Within r²SCAN+rVV10, monoclinic C$_4$H$_9$CdCl$_3$N$_2$O (P2$_1$/c) is found to have an energy above hull of 119 meV/atom, a cohesive energy of 4.05 eV/atom and a density of 2.23 g/cm³.
Within HSE06 hybrid DFT, trigonal Pt$_3$Ag$_2$ intermetallic (P$\bar{3}$m1) is found to have a theoretical band gap of 0.00 eV.
Re4As5S4 (F-43m) was studied in r2SCAN meta-GGA, where its ratio of the second-greatest to the greatest of the three principal plasma energies equals 1, its share of sunlight that a flat surface absorbs equals 59 %, its transmittance of daylight through a film 10 nm thick equals 28 %, its plasmonic quality −ε1/ε2 at 633 nm equals 0.00, its reflectance at 633 nm equals 41 % and its contrast of the reflectance between polarisations at 633 nm equals 0 points.
Cs2SeS (P21/c) was studied in r²SCAN+rVV10 shifted to the HSE06 gap, where its onset of direct absorption at 1 per μm equals 2.97 eV, its theoretical onset above band gap equals 0.19 eV, its onset of direct absorption at 10 per μm equals 3.16 eV, its direct absorption at 589 nm equals 0.00 per μm and its efficiency of an ideal solar cell 0.5 μm thick by direct absorption equals 4.7 %.
Within r²SCAN+U, triclinic BaFe$_2$P$_4$O$_{14}$ (P$\bar{1}$) is found to have a rms displacement at 298 K (Ba, a) of 0.124 Å, a rms displacement at 298 K (Ba, b) of 0.089 Å, a rms displacement at 298 K (Ba, c) of 0.133 Å, a rms displacement at 298 K (Fe, a) of 0.069 Å, a rms displacement at 298 K (Fe, b) of 0.067 Å and a rms displacement at 298 K (Fe, c) of 0.076 Å.
Within r²SCAN+rVV10, triclinic Li$_2$C$_2$O$_4$·8H$_2$O (P$\bar{1}$) is found to have a shear modulus of 13.1 GPa and a Young's modulus of 33.6 GPa.
Within r2SCAN meta-GGA, La2PdGa12 (P4/nbm) (remark: has imaginary modes; without LO-TO splitting) is found to have a highest zone-center phonon frequency of 248 cm-1.
Within HSE06+D3(BJ), tetragonal copper(I) telluride (P4/nmm) (remark: doubtful: it includes the strain energy of another functional's geometry) is found to have an energy relative to the C2/m structure of -17.90 meV/atom.
melt-quenched amorphous Ge$_{0.23}$Te$_{0.38}$Se$_{0.39}$ was studied in r²SCAN+rVV10 (remark: a learned potential made the glass; this method failed its lab check; its conductivities tend to be low), where its Allen-Feldman thermal conductivity (600 K) equals 0.132 W/(m K).
hexagonal W$_2$Se$_3$S (P$\bar{6}$m2) was studied in r²SCAN+rVV10, where its electron density of states mass equals 0.95 m_e, its effective density of conduction states at 300 K equals 2.3e+19 per cm³, its distance to the next conduction band equals 0.95 eV, its hole mass equals 0.84 m_e, its hole density of states mass equals 0.80 m_e and its effective density of valence states at 300 K equals 1.8e+19 per cm³.
Within r²SCAN+rVV10, recoil-free γ-ray resonance absorption by antimony-121 in monoclinic barium antimonide (BaSb$_2$) (P2$_1$/m) is found to have a mean isomer shift against InSb of -1.03 mm/s.
rhombohedral copper chromium titanium sulfide (Cu$_2$Cr$_3$TiS$_8$) (R$\bar{3}$m) was studied in r2SCAN meta-GGA, where its formation energy equals -1.02 eV/atom.
Within r²SCAN shifted to the HSE06 gap, triclinic zinc nickel selenide (Zn$_4$NiSe$_5$) (P1) is found to have a refractive index at 589 nm (at 33° from c) of 2.74, a refractive index at 589 nm (at 21° from b) of 2.82 and a refractive index at 589 nm (at 33° from a) of 3.13.
Within r²SCAN+rVV10, tetragonal calcium bismuth phosphide (Ca$_3$BiP) (P4/mbm) is found to have a mean Bader charge (Ca) of 1.40 e, a mean Bader charge (Bi) of -2.04 e and a mean Bader charge (P) of -2.17 e.
tetragonal hafnium titanium antimonide (HfTi$_2$Sb) (P4$_2$/mmc) was studied in r2SCAN meta-GGA, where its shear modulus equals 54 GPa and its Young's modulus equals 139 GPa.
cubic indium tin antimonide (InSnSb) (F$\bar{4}$3m) (constrained to the AgSnSb lattice) was studied in HISS+SOC, where its lowest optical phonon at the zone centre (negative if imaginary) equals 111.1 cm⁻¹.
pyrite-type cobalt phosphosulfide was studied in r²SCAN+SOC, where its valence spin splitting equals 13 meV and its conduction spin splitting equals 10 meV.
Within r2SCAN meta-GGA, orthorhombic Sr$_2$NiAuIn$_4$ intermetallic (Amm2) is found to have an interband ε2 (3 eV) of 13 and an interband ε2 (5 eV) of 4.1.
Within r2SCAN meta-GGA, Ag2V3PoS6 (P-62m) is found to have a field gradient Vzz (Po) of 188 ×10²¹ V/m² and a field gradient's asymmetry (Po) of 0.02.
A Si antisite on the Cu site (SiCu) in stannite-type HgCu$_2$SiTe$_4$ was studied in HSE06 hybrid DFT, where its transition level above valence band (+1/-1) equals 0.71 eV.
tetragonal zirconium silicate (I4$_1$/amd) was studied in HSE06 hybrid DFT, where its volume equals 10.9 Å³/atom. Experiment gives it a volume of 10.86 Å³/atom (diffraction).
Within r²SCAN+U, the (10$\bar{1}$) surface of double perovskite MoMnSr$_2$O$_6$ (P2$_1$/c) (outermost layer O, subsurface O and O) is found to have a moment within spheres of topmost atoms (Mn) of 3.89 μB.
monoclinic scandium osmium oxide (Sc$_5$Os$_2$O$_{12}$) (C2/m) was studied in r2SCAN meta-GGA, where its largest atomic moment equals 0.69 μB, its magnetisation equals 0.00 T and its lead of parallel spins over the best other order equals -15 meV per magnetic atom.
orthorhombic La$_7$GeP$_5$ (Cmcm) was studied in r²SCAN+rVV10 (remark: the magnetic order is undecided), where its net magnetic moment equals 0.06 μB/atom.
monoclinic rubidium bismuth copper chloride (RbBiCuCl$_6$) (C2) was studied in r²SCAN+U+rVV10, where its quadrupole coupling size (Bi) equals 160 MHz, its highest NQR line (Bi) equals 25.7 MHz, its field gradient Vzz (Cu) equals -16.0 ×10²¹ V/m², its field gradient's asymmetry (Cu) equals 0.02, its quadrupole coupling size (Cu) equals 85.1 MHz and its highest NQR line (Cu) equals 42.6 MHz.
cubic Ta$_4$CN$_3$ (Pm$\bar{3}$m) was studied in r2SCAN meta-GGA (remark: has imaginary modes; without LO-TO splitting), where its highest zone-center phonon frequency equals 585 cm-1.
Zr on Er's site in CsErCdTe3 (Cmcm) was studied in HSE06 hybrid DFT (remark: 4f levels left out), where its transition level above valence band (+1/0) equals 1.13 eV, its transition level below conduction band (+1/0) equals 1.07 eV, its transition level above valence band (0/-1) equals 2.01 eV and its transition level below conduction band (0/-1) equals 0.18 eV.
Within r²SCAN and r²SCAN+rVV10, monoclinic lithium tin selenide (Li$_2$SnSe$_3$) (Cc) is found to have a highest polar longitudinal frequency of 398 cm-1.
rhombohedral iron chromium titanium telluride (FeCr$_3$TiTe$_6$) (R3) was studied in r²SCAN with spin-orbit coupling, self-consistent, where its self-consistent anisotropy constant K in r2SCAN equals 0.45 MJ/m³ and its self-consistent anisotropy energy per magnetic atom in r2SCAN equals 0.149 meV.
Within r2SCAN meta-GGA, monoclinic TiNi$_8$Ga$_3$ intermetallic (Pm) is found to have a volume of 11.5 Å³/atom.
tetragonal Ga$_3$CuP$_2$Se$_2$ (P$\bar{4}$m2) was studied in derived from AMSET without the carriers' screening of phonons (r²SCAN's bands fitted to HSE06's, with spin-orbit coupling), and from the phonons' Boltzmann equation (r²SCAN), where its peak figure of merit with holes at 600 K for the lattice scaled from 300 K equals 0.198.
cubic rubidium manganese vanadium fluoride (Rb$_2$MnVF$_6$) (Fm$\bar{3}$m) was studied in r²SCAN+U, where its net magnetic moment equals 0.20 μB/atom.